## Ce1 In4 Ni1 [Cmcm]
r2SCAN meta-GGA results
number of electrons in occupied 5d states per Ce atom: 2.3
DOS-weighted average of E − E_F over occupied Ce 5d states: -2.29 eV
number of electrons in occupied 4f states per Ce atom: 1.2
DOS-weighted average of E − E_F over occupied Ce 4f states: -0.47 eV
number of electrons in occupied 3d states per Ni atom: 8.9
DOS-weighted average of E − E_F over occupied Ni 3d states: -1.84 eV

## Ca1 Mg2 Sb2 [P-3m1], temperature: 300, grain: 50
r2SCAN meta-GGA results
c-axis lattice thermal conductivity at 300 K from the Boltzmann transport equation with r2SCAN: 4.93 W/(m K)
κ_L/κ_L,bulk for a grain size of 50 nm (r2SCAN, 300 K): 51 %
expt.: thermal conductivity 4.55 W/(m K) (polycrystal, 295 K, laser flash)

## F1 K2 O3 P1 [Pnma]
r2SCAN meta-GGA results
G: 15.0 GPa
E-modulus: 38.9 GPa
ν: 0.30
ρ_calc: 2.59 g cm⁻³
incompressibility K: 32.3 GPa
elastic anisotropy index Aᵁ: 0.55

## ordered Ba1.5Sr0.5Si [Pmc21]
r2SCAN meta-GGA results
elastic modulus c11: 42.6 GPa
elastic modulus c12: 15.8 GPa
elastic modulus c13: 15.1 GPa
elastic modulus c22: 44.5 GPa
elastic modulus c23: 16.5 GPa
elastic modulus c33: 34.0 GPa

## TiAuGa [F-43m], on the lattice of HfAuGa
PBEsol+DMFT results
largest long-lived d-shell local moment in the paramagnetic state: 0.062 Bohr magnetons
largest equal-time local magnetic moment of any d shell: 1.638 Bohr magnetons

## Ca3Pd4In7 [C2/m]
r2SCAN meta-GGA results
Pd–In nearest-neighbor distance: 2.70 Å
Ca–Pd nearest-neighbor distance: 3.17 Å

## SiN2 [Pa-3], at 300 K
r2SCAN meta-GGA results
median mean free path (MFP) of heat-conducting phonons: 180 nm
median speed of heat-carrying phonons: 8.6 km s⁻¹
median τ of heat-carrying phonons: 19 ps

## TlBeCrTe3 [P21/m]
r2SCAN+rVV10 results
theoretical energy gap: 0.65 eV

## chalcostibite CuSbS2
r2SCAN+rVV10 results
cohesive energy per atom: 3.60 eV per atom

## Ba1 Ga4 Pt2 Rh1 [R-3m], (10-10) surface, 6.1 Å thick
r2SCAN+SOC results
work function: 3.80 eV

## Ge2 O7 Sr1 Zr1 [C2]
r2SCAN meta-GGA results
elastic modulus c46: 19.5 GPa

## SiC [P63mc], P migration by the vacancy mechanism, 4H, on Si's site, paired with a vacancy of Si, charge -2, unpaired electrons: 1
r2SCAN meta-GGA results
E_m in the (0 0 1) plane: 3.36 eV
highest transition state energy for dopant hopping: 3.36 eV
upper limit on E_mig for 3D diffusion: 4.46 eV

## SnSb2Te4 (0001) with a SnSe2 (0001) overlayer
r2SCAN+rVV10 results
work of separation per unit area: 0.244 J/m2
shortest distance across the interface: 3.61 Å
interface dipole potential: 0.451 eV

## C6H8N2O2 [P21/c]
r2SCAN+rVV10 results
volume per atom: 8.3 Å³ per atom
expt.: volume 9.13 Å³/atom (100 K, diffraction)

## Ge3 La2 Rh4 Sr1 [P-4m2]
r2SCAN meta-GGA results
formation energy: -0.77 eV per atom

## B3 F5 O2 [P21], (001) surface
r2SCAN meta-GGA results
γ_surf: 0.03 J/m2

## MnAlTeO6 [C2/c]
r2SCAN+U results
B/G ratio: 2.00
longitudinal sound velocity: 7.09 km s⁻¹
transverse sound velocity: 3.89 km s⁻¹
average speed of sound: 4.33 km s⁻¹
Debye characteristic temperature: 593 K
κ_L,min: 1.7 W/(m K)

## PaTl3Po4 [Cmmm]
r2SCAN+rVV10 results
volume per atom: 37.8 Å³ per atom

## Bi12TiO20 [I23], electrons
r2SCAN + SOC results
peak relaxation-time-normalized power factor at 300 K: 6.7 ×10¹⁰ W/(m K² s)
peak relaxation-time-normalized power factor at 600 K: 16 ×10¹⁰ W/(m K² s)
peak relaxation-time-normalized power factor at 900 K: 22 ×10¹⁰ W/(m K² s)

## Ti2SiN4 [P-42m]
r2SCAN meta-GGA results
ρ_calc: 3.49 g cm⁻³
formation energy ΔE_cp relative to the most competing phases: 357 meV atom⁻¹
E_coh per atom: 5.95 eV per atom

## Rb3BAs2 [C2/c], holes
r2SCAN + SOC results
peak relaxation-time-normalized power factor at 300 K: 6.7 ×10¹⁰ W/(m K² s)
peak relaxation-time-normalized power factor at 600 K: 12 ×10¹⁰ W/(m K² s)
peak relaxation-time-normalized power factor at 900 K: 15 ×10¹⁰ W/(m K² s)

## Fe2 Hf3 In1 [P4/mmm]
r2SCAN meta-GGA results
Drude plasma frequency: 3.82 eV
square root of the mean-square Fermi velocity: 4.24 ×10⁵ m/s
ρλ: 15.4 ×10⁻¹⁶ Ω m²
ħω_p,min: 3.21 eV
largest intraband plasma frequency: 4.09 eV
ρλ along the most favorable axis: 13.3 ×10⁻¹⁶ Ω m²

## Pb2Zn3S5 [R3m], at 6 GPa
HSE06 hybrid DFT results
theoretical smallest direct gap: 1.560 eV

## Be1 Cd3 Te4 [I-42m]
r2SCAN + SOC results
S (undoped, 900 K): -499 uV/K